| Compound | Symmetry | Case | Method | Remark | Result | observed |
|---|---|---|---|---|---|---|
| CoNi2InC | P4/mmm | - | DFT (r2SCAN) | - | magnitude of CQ(Ni) 8.32 MHz; highest Ni NQR frequency 4.19 MHz; main component Vzz of the EFG tensor at In 1.91 ×10²¹ V/m²; In quadrupolar asymmetry parameter ηQ 0.00; magnitude of CQ(In) 35.6 MHz; highest In NQR frequency 5.94 MHz | - |
| CaIr4P3 | P4/mmm | - | DFT (r2SCAN) | - | CIE L* 77; a* coordinate in CIELAB color space 1; b* -1; CIE 1976 a,b chroma 1 | - |
| disilicon dinitride oxide | Cmc2_1 | Cr interstitial (Cr_i) | hybrid DFT (HSE06) | further charges may be stable | charge-state transition level (+1/+2) referenced to the VBM 2.11 eV; charge-state transition level (+1/+2) under the CBM 4.47 eV; charge-state transition level (-1/+1) referenced to the VBM 5.17 eV; charge-state transition level (-1/+1) under the CBM 1.42 eV; charge-state transition level (-2/-1) referenced to the VBM 6.22 eV; charge-state transition level (-2/-1) under the CBM 0.36 eV | - |
| NiAl (110) deposited on Ti2N (101) | - | - | r2SCAN+rVV10 | - | reversible work per unit area to separate the interface into two free surfaces 2.69 J/m²; work of adhesion (capped at twice the metal surface energy) 2.69 J/m²; equilibrium wetting angle θeq 70 °; interfacial spacing d 2.15 Å | - |
| Ba3CoMn2O9 | C2/m | - | r2SCAN+U | - | E(VB) − E(VB−1) in the spin channel of the valence-band maximum 0.05 eV | - |
| AlTaO4 | C2/m | temperature: 300 | DFT (r2SCAN) | - | κ_lat along the highest-conductivity axis (T = 300 K, r²SCAN) 22.99 W/m·K; mean κ_lat at 300 K with no phonon–isotope scattering (r2SCAN phonon BTE) 17.54 W/m·K; four-phonon contribution to the total scattering rate of heat-carrying phonons at 300 K (BTE, r2SCAN) 3.3 %; thermal-conductivity-weighted median phonon mean free path at 300 K from r2SCAN BTE calculations 104.2 nm; aa component of the lattice thermal conductivity tensor at 300 K (BTE with r2SCAN force constants) 14.69 W/m·K; lattice thermal cond. κ_latt ∥ b (T = 300 K, r2SCAN, Boltzmann eq.) 22.99 W/m·K | thermal conductivity = 3.9 W/(m K) (polycrystal, 94.5% dense, 298 K, laser flash with DSC heat capacity) |
| CaMgGe2O6 | C2/c | electrons | r2SCAN+SOC | - | Seebeck coefficient α for a doping density of 1e+18/cm³ at 300 K -377 uV/K; Seebeck coefficient α for a doping density of 1e+19/cm³ at 300 K -189 uV/K; Seebeck coefficient α for a doping density of 1e+20/cm³ at 300 K -57 uV/K | - |
| MgNiW2O8 | P1 | - | r2SCAN+U | - | formation energy relative to the convex hull 52 meV atom⁻¹; D_calc 7.08 g/cm3 | - |
| Mg3AlB8 | P6/mmm | - | DFT (r2SCAN) | - | bulk modulus 165 GPa | - |
| Ca2CuGa7 | P-4m2 | - | DFT (r2SCAN) | - | partial DOS of Ca 3d states at EF per eV and Ca atom 0.22; partial DOS of Cu 3d states at EF per eV and Cu atom 0.090; partial DOS of Ga 4s states at EF per eV and Ga atom 0.032; partial DOS of Ga 4p states at EF per eV and Ga atom 0.18 | - |
| NiGaSi2O6 | R3 | R3 order with 50% unlike pairs | vdW-DF2 | - | calculated bandgap 0.00 eV | - |
| SmB6O8[B(OH)3](OH)5 | P-1 | - | r2SCAN+rVV10 | - | bulk modulus 41 GPa | - |
| NaAlAsH | P6_3mc | -2% uniaxial strain along [11-20] | DD-PBE0 | - | calculated lowest direct bandgap 3.542 eV | - |
| RaYb2F8 | C2/m | - | DFT (r2SCAN) | - | ΔHf -4.17 eV/atom | - |
| Pnma Cd2GeAs4(001) on Pnna GeAsSe(001) | - | - | r2SCAN+rVV10 | - | work per unit area to separate the interface into two free surfaces 0.297 J/m²; minimum interfacial distance 3.37 Å; interfacial dipole shift 0.000861 eV | - |
| MgTiNiIr | F-43m | - | DFT (r2SCAN) | - | Js 0.11 T; spin polarization of the density of states at the Fermi level -19 % | - |
| AlSeF | C2/m | - | rev-vdW-DF2 | - | calculated lowest direct bandgap 3.146 eV | - |
| BiMgVO5 | P2_1/c | N dopant on an O site (N_O), site 4e at 0.3 0.57 0.83 | r2SCAN with HSE06 band edges | - | number of singly occupied orbitals in the +2 charge state 1; number of singly occupied orbitals in the 0 charge state 1; number of singly occupied orbitals in the -1 charge state 0.00 | - |
| La3Ni3Sn | P63/m | - | DFT (r2SCAN) | - | spectral reflectance R(λ) at 450 nm 54 %; spectral reflectance R(λ) at 550 nm 60 %; spectral reflectance R(λ) at 633 nm 61 %; spectral reflectance R(λ) at 650 nm 60 % | - |
| K6O2S | C2/m | - | r2SCAN+rVV10 | - | energy separation between the two highest valence bands 0.00 eV | - |
| Ti2FeNiPbSb | R3m | - | DFT-PBEsol | the magnetic order is undecided | magnetic moment per atom 0.00 μB per atom | - |
| bazirite (barium zirconium trisilicate) | - | - | DFT (r2SCAN) | - | aa component of the lattice thermal conductivity tensor at 300 K (BTE with r2SCAN force constants) 2.25 W/m·K; lattice thermal cond. κ_latt ∥ b (T = 300 K, r2SCAN, Boltzmann eq.) 2.25 W/m·K; c-axis phonon thermal conductivity κph at T = 300 K (Boltzmann transport equation, r²SCAN meta-GGA) 3.42 W/m·K; thermal-conductivity-weighted median phonon mean free path at 300 K from r2SCAN BTE calculations 19.0 nm; mean κ_lat at 300 K with no phonon–isotope scattering (r2SCAN phonon BTE) 2.68 W/m·K; four-phonon contribution to the total scattering rate of heat-carrying phonons at 300 K (BTE, r2SCAN) 8.0 % | - |
| Sr3Ir4Al4 | I-43m | - | DFT (r2SCAN) | - | dNN(Ir–Al) 2.44 Å; dNN(Sr–Al) 3.18 Å | - |
| AgIn5Te8 | C2 | - | r2SCAN+rVV10 | - | G-modulus 14.4 GPa; Young modulus 37.1 GPa; Poisson ratio 0.28; D_calc 5.78 g/cm3; bulk modulus 28.6 GPa; universal elastic anisotropy (AU) 0.98 | - |
| Nb8C2N | C2/m | - | DFT (r2SCAN) | - | average volume per atom 14.9 Å3/atom | - |
| Ca(SCN)2·4H2O | P3_221 | - | r2SCAN+rVV10 | - | 2p-projected electron count per C site in the occupied bands 2.1; mean energy of the filled carbon 2p states measured from the valence band edge -3.49 eV; 2p-projected electron count per O site in the occupied bands 5.0; mean energy of the filled oxygen 2p states measured from the valence band edge -4.59 eV; 2p-projected electron count per N site in the occupied bands 3.7; mean energy of the filled nitrogen 2p states measured from the valence band edge -2.74 eV | - |
| K2Os3NbO12 | C2 | - | DFT (r2SCAN) | - | formation energy relative to the convex hull 39 meV atom⁻¹; E_coh per atom 5.34 eV/atom; D_calc 5.82 g/cm3; heat of formation with spin-orbit effects included -1.650 eV/atom | - |
| BaPt2AlSn | P2_1/m | Mössbauer signal from 119Sn nuclei | DFT (r2SCAN) | - | isomeric shift of Sn referred to CaSnO3 or SnO2 1.83 mm/s; electric quadrupole splitting at the tin nucleus -0.32 mm/s; main component Vzz of the EFG tensor at Sn 3.87 ×10²¹ V/m²; Sn quadrupolar asymmetry parameter ηQ 0.21 | - |
| Ti4SiC2(001) surface | Cmcm | - | DFT (r2SCAN) | - | surface energy per unit area 2.31 J/m² | - |
| Rb2HgSnSe4 | I-42m | - | r2SCAN+rVV10 | - | average volume per atom 30.0 Å3/atom | - |
| HfZn2Sn | P4/mmm | - | DFT (r2SCAN) | - | average volume per atom 17.8 Å3/atom | - |
| Ca4ZnGa3 | Pmm2 | - | DFT (r2SCAN) | - | bulk modulus 36 GPa | - |